Simulation summary

compound & space group & system & measured & theory & remark & result \\
\hline
Al$_{3}$GaP$_{4}$ & P-43m & $\mathrm{Al_{Ga}}$ center, defect formation energy minimized over growth conditions & - & r²SCAN with HSE06 band edges & - & ΔH$_{f}$ (E$_{F}$ = E$_{VBM}$ + E$_{g}$/2) -0.03 eV \\
Sn3SeS3 & P21/m & - & - & r²SCAN+rVV10 & - & bare plasma frequency ω$_{pl}$ 0.32 eV; root-mean-square Fermi velocity 2.47 ×10⁵ m/s; minimum plasma energy ħω_p 0.17 eV; ω$_{p}$,max 0.44 eV; resistivity–mean free path product along the best axis 665 ×10⁻¹⁶ Ω m² \\
alpha-CuAlCl$_{4}$ & - & - & - & r2SCAN & signs depend on the cell's orientation & nonlinear optical coefficient d$_{14}$ -1.07 pm/V \\
luzonite-type As$_{4}$GaIn$_{3}$ & P-43m & $\mathrm{Si_{Ga}}$ center, defect formation energy minimized over growth conditions & - & r²SCAN+rVV10 with HSE06 band edges & - & formation energy (charge +1, Fermi level at VBM) -0.24 eV; formation energy (charge 0, Fermi level at VBM) 0.33 eV \\
Li3Cr3SiO8 & R-3m & - & - & r²SCAN+U & - & per-atom electron population of the occupied Cr(3d) states 4.1; occupied Cr 3d band center relative to the valence band maximum -2.21 eV; per-atom electron population of the occupied Si(3p) states 0.8; occupied Si 3p band center relative to the valence band maximum -5.64 eV; per-atom electron population of the occupied O(2p) states 5.1; occupied O 2p band center relative to the valence band maximum -3.61 eV \\
Fe$_{7}$Ga$_{3}$ & C2/m & - & - & r²SCAN+DMFT at 600 K with a fixed double counting & - & magnetic-ion contribution to the states at the poorer edge of the DMFT gap (0 if there is no gap or a wide band sets it) 0.00 %; average long-lived magnetic moment of the Fe atoms from DMFT 1.71 μB \\
WIr3 on AlGaN2(0001) & - & - & - & r²SCAN with HSE06 band edges & this method failed its lab check & E$_{c}$ − E$_{F}$ at the interface 2.33 eV; E$_{F}$ − E$_{v}$ at the interface 1.85 eV \\
Rb2MnCl6 & Fm-3m & - & - & r²SCAN+U+rVV10 & - & electron DOS mass m$_{de}$ 1.4 m₀; conduction-band effective DOS at room temperature 4e+19 cm^-3; energy separation to the next conduction band of the same spin 0.29 eV; effective hole mass 2.0 m₀; valence band DOS mass 7.1 m₀; effective density of states at the valence band edge at room temperature 4.8e+20 cm^-3 \\
TbFe6Ga6 & Immm & - & - & r2SCAN & - & N(E$_{F}$) 0.41 per eV per atom \\
AlCa$_{3}$Zn$_{8}$ & R3m & - & - & r2SCAN & - & CIE L* 91; color coordinate a* -1; CIELAB b* (+ yellow, − blue) 0.00; metric chroma C*$_{ab}$ 1 \\
LaRh & Cmcm & - & - & AM05 & - & atomic volume 23 Å³ per atom \\
FeLa$_{3}$S$_{7}$Si(10-10) slab & P6$_{3}$ & half a layer of Fe termination above S & - & r2SCAN & - & surface energy σ 0.7 J/m² \\
matlockite-type ClNdO & - & $\mathrm{O_{i}}$ center & - & r²SCAN with HSE06 band edges & - & unpaired electron number in the q = +2 state 0.00; unpaired electron number in the q = 0 state 0.00; unpaired electron number in the q = -1 state 1; unpaired electron number in the q = -2 state 0.00 \\
KTc2O2F9 & P2/c & - & - & r²SCAN+rVV10 & - & hole eff. mass (in-plane) 10 m₀; valence band DOS mass 12 m₀; effective density of states at the valence band edge at room temperature 1e+21 cm^-3; VB1–VB2 splitting in the spin channel of the VBM 0.00 eV; separation of the valence-band edges of the two spin channels 2.37 eV \\
CuPt-ordered AsGa$_{2}$P & - & (0001) in-plane biaxial strain of +0.5% & - & GFN1-xTB (tight binding) & - & atomic volume 23 Å³ per atom \\
AtPZn$_{2}$ & I-42d & - & - & PET-MAD-S 1.6+D3(BJ) (machine-learned potential) & - & lowest zone-center optical phonon frequency (negative if imaginary) 45.20 cm-1 \\
MgZrN2 & I41/amd & electrons & - & r²SCAN + SOC & The undoped crystal's own electrons and holes change the coefficient by 10 μV/K or more up to 10¹⁸ per cm³ at 900 K, and the second set's often at heavier doping and lower temperature too. Those values hang on the gap, and on giving electrons and holes the same relaxation time. r2SCAN usually makes a gap too narrow. HSE06 gives these bands a gap of 1.57 eV & S (600 K, doping 1e+18 cm⁻³) -464 μV K⁻¹; S (600 K, doping 1e+19 cm⁻³) -269 μV K⁻¹; S (600 K, doping 1e+20 cm⁻³) -104 μV K⁻¹ \\
anti-NiAs-type NNb & - & - & NNb (hexagonal epsilon-NNb, P63/mmc): Poisson's ratio = 0.272 (ceramic, 300 K, ultrasonic interferometry), longitudinal speed of sound = 8.77 km/s (ceramic, 300 K, ultrasonic interferometry), transverse speed of sound = 4.91 km/s (ceramic, 300 K, ultrasonic interferometry) & r2SCAN & - & c$_{13}$ 163.1 GPa; c$_{33}$ 669.7 GPa; c$_{44}$ 210.7 GPa; Hill-averaged Poisson ratio 0.236; polycrystalline longitudinal sound velocity 8.627 km s⁻¹; polycrystalline transverse sound velocity 5.072 km s⁻¹ \\
Al$_{3}$As$_{2}$CuSe$_{2}$ & P-4m2 & $\mathrm{Vac_{Se}}$ center & - & DD-RSH-CAM & - & E(0/+2) - E$_{VBM}$ 0.93 eV; E$_{CBM}$ - E(0/+2) 1.51 eV; E(-1/0) - E$_{VBM}$ 1.40 eV; E$_{CBM}$ - E(-1/0) 1.04 eV; E(-2/-1) - E$_{VBM}$ 1.90 eV; E$_{CBM}$ - E(-2/-1) 0.53 eV \\
Al$_{3}$CaPt$_{2}$ & P6/mmm & - & - & r2SCAN & - & density of states at the Fermi energy including spin-orbit interaction 0.37 per eV per atom; cohesive energy E$_{c}$ including the spin-orbit interaction 4.85 eV/atom \\
BaCa$_{3}$Pd & Pm-3m & - & - & r2SCAN & - & electric field gradient V$_{zz}$ at Ba 0.00 ×10²¹ V/m²; electric field gradient V$_{zz}$ at Pd 0.00 ×10²¹ V/m² \\
C$_{6}$H$_{10}$ & P-1 & - & - & r²SCAN+rVV10 & - & C45 -0.5 GPa; C46 -0.8 GPa; C56 -1.1 GPa \\
InNaTe$_{2}$ & I4/mcm & - & - & HSE06 & - & calculated VBM–CBM gap 1.3 eV \\
AgIrSc$_{4}$ & F-43m & - & - & r2SCAN & - & mean Sc Bader volume 14.4 Å3; mean Ir Bader volume 35.1 Å3; mean Ag Bader volume 29.9 Å3 \\